According to DFT-r2SCAN, Sn2AuBaGe (I4mm, no. 107) has an unscreened Drude plasma energy of 4.57 eV, a lowest of the three principal unscreened plasma energies of 2.12 eV, a lowest bulk plasmon energy of 11.45 eV, a solar absorptance of an opaque sample of 40 %, a luminous transmittance of a 10 nm thick film of 18 % and a spectral width of the hyperbolic regime of 0.00 eV.
According to r²SCAN+rVV10, the ordered CaTe0.2Se0.6S0.2(10-17) surface (R3m, no. 160) has a surface energy γ of 0.7 J m-2.
At the DFT-HSE06 level, montroydite (mercury monoxide) shows a high-frequency dielectric constant ε∞ of 5.15, a refractive index of 2.27, a birefringence Δn of 0.405, a reflectivity below the band gap of 0.151 and an electronic contribution to the polarizability of 4.44 Å³ per formula unit. Experiment gives it a refractive index of 2.37 (yellow) and a size of the birefringence of 0.28 (montroydite, at 671 nm, greatest minus least index, Li light).
According to DFT-r2SCAN, Pt2Zn2O7 (Fd-3m, no. 227) has a net magnetization of 0.2 μB/atom.
According to DFT-r2SCAN, Hf3SnO8 (P2) has an enthalpy of formation of -3.3 eV/atom.
At the DFT-HSE06 level, LiBa2AlSi2 (Ibam) shows a computed electronic band gap of 0.0 eV.
At the r²SCAN+rVV10 shifted to the HSE06 gap level, CdZn4Te4Se (Imm2) shows an index of refraction along a at a wavelength of 589 nm of 3.03, an index of refraction for b-polarized light (589 nm) of 3.02 and a refractive index at 589 nm for light polarized along c of 3.05.
According to DFT-HSE06, ordered Mg0.25Cd0.25Zn0.5 (Cmmm, no. 65) (remark: doubtful) has an average band velocity magnitude at EF of 11.38 10⁵ m/s.
At the DFT-r2SCAN level, cubic barium calcium tungsten oxide shows a main component Vzz of the EFG tensor at Ba of 0.00 ×10²¹ V/m², a main component Vzz of the EFG tensor at Ca of 0.00 ×10²¹ V/m², a main component Vzz of the EFG tensor at W of 0.00 ×10²¹ V/m², a main component Vzz of the EFG tensor at O of -0.35 ×10²¹ V/m², an asymmetry parameter of the electric field gradient at O of 0.00 and an unsigned quadrupole coupling constant (QCC) of O of 0.214 MHz.
According to DFT-r2SCAN, Y3Pt2Si2 (Cmcm) has a main component Vzz of the EFG tensor at Si of 2.55 ×10²¹ V/m² and an asymmetry parameter of the electric field gradient at Si of 0.26.
According to DFT-r2SCAN, SeO2 (selenious anhydride) (P41212, no. 92) has a r2SCAN Eg w/o SOC of 2.89 eV.
At the r²SCAN+rVV10 level, FrPH2 (Pmmn, no. 59) shows a m*_DOS (electrons) of 0.39 m0, an effective density of states in the conduction band at room temperature of 6.1e+18 per cm³, an energy separation to the next conduction band of 0.00 eV, a mh* of 0.82 m0, a m*_DOS,h of 1.7 m0 and a valence band effective density of states Nv at room temperature of 5.8e+19 per cm³.
According to DFT-r2SCAN, ordered Cd0.25Hg0.25Zn0.5Se (P3m1, no. 156) has an effective mass of electrons of 0.07 m0.
At the DFT-HSE06 level, Vac_Hf in baddeleyite-type hafnium(IV) oxide (remark: v_Hf(+1) can rearrange into a lower defect; the host may rearrange around v_Hf(+1); a lower state of v_Hf(+1) may be missing) shows a magnetic moment (q = +1) of 1 μB.
At the r²SCAN+rVV10 level, InLaNa2I6 (R3, no. 146) shows an enthalpy of formation of -1.3 eV/atom.
At the TASK level, SiP (silicon monophosphide) (P63/mmc, no. 194) shows a computed electronic band gap of 0.9 eV. When SiP (Cmc21) is measured, the band gap is 1.71 eV.
At the r²SCAN+rVV10 level, KFr5Br6 (C2/m, no. 12) shows a distance to the convex hull of 57 meV atom⁻¹, a mass density of 4.78 g/cm3 and a formation energy with SOC of -1.933 eV/atom.
At the DFT-r2SCAN level, IrYSi (P4/nmm, no. 129) shows a bare plasma frequency ωpl of 3.08 eV, a Fermi velocity vF (rms) of 4.31 ×10⁵ m/s, a product of electrical resistivity ρ and carrier mean free path λ of 23.4 ×10⁻¹⁶ Ω m², a smallest intraband plasma frequency of 2.88 eV, a maximum Drude plasma frequency of 3.17 eV and an electrical resistivity times electron mean free path (ρ·λ) for transport along the best axis of 21.4 ×10⁻¹⁶ Ω m².
At the r²SCAN + spin-orbit coupling level, hole-type charge carriers in PaRbF6 (Cmme, no. 67) (remark: The holes are so heavy that they may hop rather than move in bands, which the calculation assumes) shows a Seebeck coefficient S at T = 900 K and doping concentration 1e+18 cm⁻³ of 869 uV/K, a Seebeck coefficient S at T = 900 K and doping concentration 1e+19 cm⁻³ of 671 uV/K, a Seebeck coefficient S at T = 900 K and doping concentration 1e+20 cm⁻³ of 473 uV/K and a Seebeck coefficient S at T = 900 K and doping concentration 1e+21 cm⁻³ of 275 uV/K.
According to DFT-r2SCAN, VW4Si10 (I4/mmm) has a bulk modulus of 225 GPa.
At the r²SCAN+rVV10 level, Sn3Se7 (C2/m, no. 12) shows a mass density of 5.60 g/cm3, an energy relative to competing phases of 25 meV atom⁻¹, a cohesive energy of 3.31 eV/atom and a density of states at the Fermi energy of 0.08 per eV per atom.
At the DFT-r2SCAN level, RhMg2Si (P63/mmc, no. 194) shows a net magnetization of 0.0 μB/atom.
According to DFT-r2SCAN, Ir2Hf2La (I4/mmm, no. 139) has an rms Fermi velocity of 0.38 ×10⁶ m/s, an Allen–Dynes logarithmically averaged phonon energy of 9.1 meV, an Allen–Dynes root-mean-square phonon frequency ω2 of 12 meV, an Eliashberg function moment 2∫ω α²F(ω) dω of 69 meV², a λ-weighted median phonon energy of 9.3 meV and a ħω_max of 24 meV.
At the r²SCAN+D3(BJ) level, Zr3SnSSe7 (P3m1, no. 156) shows a lowest zone-center optical phonon frequency (negative if imaginary) of 16.18 cm^-1.